crystal	space group	case	measured	theory	remark	result
In5 P3 Te3	Cm, monoclinic	-	-	hybrid DFT (HSE06)	-	computed smallest valence-to-conduction band separation at the same k-point 0.99 eV; bandgap calculated with spin–orbit coupling (SOC) 0.88 eV; D_calc 5.26 g cm⁻³; formation energy with respect to competing phases 32 meV atom⁻¹
Hg1 P2 (100) surface	Pna21, orthorhombic	film thickness 14.7 Å	-	DFT-LDA	-	valence band maximum below the vacuum level 4.67 eV
Ca1 Ce1 H5	I41md, tetragonal	-	-	DFT (r2SCAN)	-	Js 0.14 T; degree of spin polarisation at the Fermi energy 81 %
1T-NbSe2	P-3m1, trigonal	under uniaxial strain of +2.4% in the [1-100] direction	unstrained NbSe2 (P-6m2): volume 21.56 Å³/atom (diffraction)	r2SCAN+D3(BJ)	-	atomic volume 22.1 Å3/atom
Al2 Ga1 Mg6	C2/c, monoclinic	-	-	DFT (r2SCAN)	-	atomic volume 20.5 Å3/atom
Br8 Fe2 Ru1	C2/m, monoclinic	-	-	r2SCAN+U+rVV10	-	principal component of the electric field gradient at the iron site -1.13 ×10²¹ V/m²; Fe quadrupolar asymmetry parameter ηQ 0.49; principal component of the electric field gradient at the ruthenium site -7.30 ×10²¹ V/m²; Ru quadrupolar asymmetry parameter ηQ 0.80; magnitude of CQ(Ru) 81.2 MHz; highest ν_NQR(Ru) 22.2 MHz
Cd4 Hg1 S1 Se4	Imm2, orthorhombic	-	-	CAM-B3LYP	-	computed Eg^dir 3.541 eV
LaPdF7	P21/c	-	-	DFT (r2SCAN)	-	elastic stiffness constant C11 87.6 GPa; elastic stiffness constant C12 26.5 GPa; elastic stiffness constant C13 40.4 GPa; elastic stiffness constant C22 43.8 GPa; elastic stiffness constant C23 32.1 GPa; elastic stiffness constant C33 73.4 GPa
F2 In1 O6 Se2 Tl1	Pm, monoclinic	-	-	DFT (PBEsol)	-	direction-averaged optical dielectric constant 3.816; direction-averaged n(0) 1.953
Cr1 Ga1 Rh2	Fm-3m, cubic	-	-	DFT (r2SCAN)	-	interband part of Im ε(ω) at a photon energy of 0.5 eV 26; interband part of Im ε(ω) at a photon energy of 0.75 eV 26; interband part of Im ε(ω) at a photon energy of 1 eV 34; interband part of Im ε(ω) at a photon energy of 1.25 eV 30; interband part of Im ε(ω) at a photon energy of 1.5 eV 34; interband part of Im ε(ω) at a photon energy of 2 eV 29
Ge2 Sn1 Te3 Y6	C2/m, monoclinic	-	-	hybrid DFT (HSE06)	-	bandgap calculated with spin–orbit coupling (SOC) 0.00 eV
YGaS3	Ama2	Ga vacancy, in the growth that favours it most	-	r2SCAN+rVV10 with HSE06 band edges	further charges may be stable	charge-state +3 formation energy (EF at the VB maximum) -0.05 eV; charge-state +2 formation energy (EF at the VB maximum) 0.37 eV; charge-state +1 formation energy (EF at the VB maximum) 0.61 eV; charge-state 0 formation energy (EF at the VB maximum) 2.25 eV; charge-state -1 formation energy (EF at the VB maximum) 3.52 eV; charge-state -2 formation energy (EF at the VB maximum) 5.53 eV
Ba1 Ni2 Sn2	C2/m, monoclinic	-	-	DFT (r2SCAN)	-	DOS at the Fermi level 0.52 per eV per atom
K3 Sb2 Sc1	Ibam, orthorhombic	-	-	r2SCAN+rVV10 shifted to the HSE06 gap	-	long-wavelength limit of the optical refractive index n∞ 2.45; clamped-ion dielectric permittivity ε(∞) 6.02; index of refraction n for 589 nm light 3.28; Δn(λ → ∞) 0.182; refractive-index anisotropy at 589 nm 0.991; photon energy hν at the 1 per micron onset of direct absorption 2.01 eV
Br1 Cl1 Fr1 H1	Pm, monoclinic	-	-	r2SCAN + SOC	-	valence-band spin splitting 1 meV; conduction-band spin splitting 0.00 meV
C2 Zr3	P-3m1, trigonal	-	-	DFT (r2SCAN)	-	atomic volume 15.7 Å3/atom